Reported measurements

composition, source, unit-cell volume
"C14H10MnN6Ni (C2/m, 64 atoms per cell, 153 K, diffraction)", measured, "798.8 Å³, or 12.48 Å³ per atom"
"V3AuN (Pm-3m, 5 atoms per cell)", measured, "62.19 Å³, or 12.44 Å³ per atom"
"LaYO3 (Pnma, Z = 4, powder, diffraction)", measured, "305.1 Å³, or 15.25 Å³ per atom"
"K2FeF5 (Pbam, Z = 8, diffraction)", measured, "969.5 Å³, or 15.15 Å³ per atom"
"Ti3GeC2 (Ti3SiC2 type, P63/mmc, Z = 2)", measured, "145.6 Å³, or 12.14 Å³ per atom"
"TbMg (Pm-3m, 2 atoms per cell, diffraction)", measured, "54.7 Å³, or 27.35 Å³ per atom"
"Sm2O2Se (hexagonal La2O3 type, P-3m1, 5 atoms per cell)", measured, "91.8 Å³, or 18.36 Å³ per atom"
"K2H4OsO6 (I4/mmm, 26 atoms per cell, 173 K, diffraction)", measured, "293.8 Å³, or 11.30 Å³ per atom"
"Ir3W (P63/mmc, Z = 2, diffraction)", measured, "114.8 Å³, or 14.35 Å³ per atom"
"U3Co7B2 (Dy3Ni7B2 type, P63/mmc, Z = 2, X-ray diffraction)", measured, "299.6 Å³, or 12.48 Å³ per atom"
"Bi2S3 (Pnma, Z = 4, diffraction)", measured, "498.1 Å³, or 24.91 Å³ per atom"
"Sr2CoMoO6 (tetragonal double perovskite, I4/m, 20 atoms per cell, 298 K, neutron powder diffraction)", measured, "246.1 Å³, or 12.31 Å³ per atom"
"AgC3N3O (Pbca, 64 atoms per cell, 296 K, diffraction)", measured, "950.3 Å³, or 14.85 Å³ per atom"
"Mg6Cu16Si7 (Fm-3m, Z = 4, diffraction)", measured, "1581 Å³, or 13.63 Å³ per atom"
"Pt2Ge (Fe2P type, P-62m, Z = 3)", measured, "136.4 Å³, or 15.16 Å³ per atom"
"SnH12PtN4Cl6 (Cmce, 96 atoms per cell, 295 K, diffraction)", measured, "1366 Å³, or 14.23 Å³ per atom"
"CuH5C2SIN (P31c, Z = 6, 296 K, diffraction)", measured, "981.1 Å³, or 14.87 Å³ per atom"
"SiC (6H, P63mc, Z = 6, ceramic, X-ray diffraction)", measured, "124.2 Å³, or 10.35 Å³ per atom"
"Cs2SiP4H2O14 (P-1, Z = 2, diffraction)", measured, "661.5 Å³, or 14.38 Å³ per atom"
"LaGe3 (R-3m, hexagonal axes, 36 atoms per cell, powder X-ray diffraction)", measured, "784.1 Å³, or 21.78 Å³ per atom"
"UO3 (α, P-3m1, 4 atoms per cell)", measured, "56.17 Å³, or 14.04 Å³ per atom"
"BiH12C3S3N6Cl3 (P3, 84 atoms per cell, 299 K, diffraction)", measured, "1143 Å³, or 13.60 Å³ per atom"
"K2Dy4Cu4S9 (C2/m, 38 atoms per cell, diffraction)", measured, "805.4 Å³, or 21.20 Å³ per atom"
"Sb2Te3 (R-3m, hexagonal axes, 15 atoms per cell, 300 K)", measured, "482.6 Å³, or 32.17 Å³ per atom"